We ran r2SCAN+rVV10 on tetragonal Na2TiNiH6 [#123] and found that its flat-surface solar absorptance is 53 %, its plasmonic FOM (−Re ε/Im ε) at 1064 nm is 0.86, its spectral reflectance at 1064 nm is 69 %, its visible light transmittance of a film 10 nm thick is 65 % and its reflectance difference between polarizations at 1064 nm is 46 points.

We ran DFT (r2SCAN) on Pt2Cu [P-3m1] and found that its intrinsic resistivity at 300 K is 7 uOhm cm.

When norsethite BaMg(CO3)2 [#166] is calculated with DFT (r2SCAN), the E_form is -2.3 eV atom⁻¹. When BaMg(CO3)2 (R-3m) is measured, the formation enthalpy is -2351 kJ/mol (powder, 298.15 K, temperature dependence of the solubility product).

When trigonal Cd2SeBr2 [#164] is calculated with HSE06+D3, the magnetization M is 0.0 μB per atom.

We ran DFT-PBEsol on cubic ZrMo2 [#227] (at the lattice parameters of ZrZn2) and found that its average DOS within approximately ±0.2 eV of the Fermi level is 0.498 states/eV per atom, its directionally averaged bare plasma frequency is 5.648 eV and its ⟨ρλ⟩ (orientational average) is 10.06 10⁻¹⁶ Ω m².

We ran DFT (r2SCAN) on hexagonal GdNbC2 [#194] and found that its min(E_non-FM) − E_FM is 19 meV per magnetic atom.

We ran DFT (r2SCAN) on tetragonal Sc2Ru2Rh4C [#139] and found that its flat-surface solar absorptance is 39 %, its plasmonic FOM (−Re ε/Im ε) at 633 nm is 0.10, its spectral reflectance at 633 nm is 54 %, its visible light transmittance of a film 10 nm thick is 26 %, its reflectance difference between polarizations at 633 nm is 7 points and its imaginary part of the interband dielectric function averaged over 800–2500 nm is 40.0.

We ran phonons alone in PBEsol, at 300 K on hexagonal La2Cu2Cl [#187] and found that its electron λ_mfp(300 K) is 1.7 nm.

When hexagonal CaCuBi [#186] is calculated with DFT (r2SCAN), the magnetization M is 0.0 μB per atom.

We ran DFT-PBEsol on rhombohedral InCuO2 [#166] (at the lattice parameters of LaCuO2) and found that its mean magnitude of the group velocity on the Fermi surface is 1.778 10⁵ m/s.

We ran DFT (r2SCAN) on orthorhombic MgCoGa2 [#62] and found that its magnetization M is 0.0 μB per atom.

We ran DFT-PBEsol on cubic Sr4SeS3 [#221] and found that its longitudinal wave velocity of the polycrystalline aggregate is 4.896 km/s, its transverse elastic wave velocity in the polycrystal is 2.888 km/s and its elastic Debye temperature θ_D is 315.6 K.

We ran linear response in r2SCAN on Li3In [Fm-3m] and found that its electron-phonon coupling strength is 0.56.

We ran hybrid DFT (HSE06) on rhombohedral LiNbMoO6 [#146] and found that its calculated minimum direct band gap is 4.15 eV.

We ran r2SCAN+rVV10 on triclinic Np2BrCl7 [#1] and found that its largest atomic magnetic moment is 2.90 μ_B, its spontaneous magnetization is 0.27 T and its min(E_non-FM) − E_FM is 2 meV per magnetic atom.

When Sr4Al6WO16 [I-4] is calculated with DFT (r2SCAN), the optical permittivity ε_opt is 2.62, the lowest zone-centre optical mode frequency is 56 cm⁻¹ and the ω_max(Γ) with LO–TO splitting is 982 cm⁻¹.